{"compound": "BiAgRb2Br6", "space_group": "Fm-3m, No. 225", "method": "r2SCAN+rVV10", "cell volume per atom [Å^3/atom]": 35}
{"compound": "L12 Pd3La", "space_group": "Pm-3m, No. 221", "method": "PBEsol", "remark": "doubtful", "average electron speed at the Fermi level [10⁵ m/s]": 7.404}
{"compound": "GeO2", "space_group": "I4_1/amd, No. 141", "method": "AM05", "calculated energy band gap [eV]": 2.3, "expt.": "GeO2 (amorphous): optical gap = 5.6 eV (absorption edge, fused glass)"}
{"compound": "vacancy-ordered double perovskite SnCs2Cl6", "system": "at 6 GPa", "method": "PET-OMAD-S (machine-learned potential)", "cell volume per atom [Å^3/atom]": 24, "expt.": "SnCs2Cl6 (Fm-3m) at ambient pressure: volume = 30.77 Å³/atom (diffraction)"}
{"compound": "rocksalt MgS", "space_group": "Fm-3m, No. 225", "system": "under biaxial strain of -1% in the (001) plane", "method": "GW (G₀W₀@PBE)", "calculated energy band gap [eV]": 4.3}
{"compound": "ZnSiN2", "space_group": "R3m, No. 160", "system": "under biaxial strain of -1.5% in the (0001) plane", "method": "vdW-DF", "cell volume per atom [Å^3/atom]": 11}
{"compound": "fcc Li", "method": "PBEsol", "lattice parameter a [Å]": 4.310, "density [g/cc]": 0.576, "average distance from each atom to its closest neighbor [Å]": 3.047, "avg. distance from Li to its 12 NNs [Å]": 3.047, "expt.": "a = 4.404 Å (diffraction), density = 0.5445 g/cm³ (ccp, 78 K)"}
{"compound": "ZnBa4O2N2", "space_group": "I4/mmm, No. 139", "method": "r2SCAN+rVV10", "total magnetic moment per atom [μB/atom]": 0.0}
{"compound": "HgAs2", "space_group": "I4_122, No. 98", "method": "r2SCAN", "density [g/cc]": 7.46, "cohesive energy (E_coh) [eV atom⁻¹]": 2.04, "electronic DOS g(EF) [per eV per atom]": 0.11}
{"compound": "hexagonal MoP", "method": "r2SCAN", "phonon-induced electrical resistivity parallel to the basal plane at room temperature [micro-ohm cm]": 12.53, "c-axis ρe-ph at room temperature [micro-ohm cm]": 9.105, "electron-phonon interaction constant lambda": 0.278, "average distance an electron travels between collisions at room temperature [nm]": 10.65}
{"compound": "GeNbS4", "space_group": "P-3m1, No. 164", "method": "r2SCAN", "formation energy [eV atom⁻¹]": -0.7}
{"compound": "GeF(OEt)3, 200 °C", "method": "B3LYP-D3(BJ) saddle energies with OrbMol vibrations in transition-state theory", "log10 of the oxide selectivity": 1.30}